CoMn2V4Si (01-15) in #166 by r2SCAN meta-GGA => work function 4.10 eV
Cu7Se2S2 in #65 by r2SCAN meta-GGA => absorption of a small sphere in water (400 to 700 nm) 7.1 μm²/μm³, absorption of a small sphere in water (700 to 1350 nm) 7.5 μm²/μm³
ZnGaAl14 in Amm2 by r2SCAN meta-GGA => width of hyperbolic range 0.00 eV, mean interband ε2 from 800 to 2500 nm 108
PaCs2Cl6 in #164 by r2SCAN+rVV10 => magnetisation 0.040 T
PdLiF3 in #71 by r2SCAN meta-GGA => hole mass (along a) 0.38 m_e, hole mass (along b) 7.6 m_e
L12 AlNi3 by r2SCAN meta-GGA => isotropic shear modulus 101 GPa, isotropic Young's modulus 260 GPa, isotropic Poisson's ratio 0.286, elastic constant C11 273 GPa, elastic constant C12 167 GPa, elastic constant C13 167 GPa [lab value: shear modulus = 77.3 GPa (L1_2), Young's modulus = 201 GPa (γ', polycrystalline average), Poisson's ratio = 0.305 (cubic L12, ceramic, 300 K), C11 = 224.3 GPa (cubic, single crystal), C12 = 149 GPa (L1_2, extrapolated to 0 K)]
C12H20MgN2 in #2 by HSE06 hybrid DFT => computed band gap 2.59 eV
HfTe2S in #11 by r2SCAN+D3(BJ) => lowest optical phonon at the zone centre (negative if imaginary) 49.30 cm⁻¹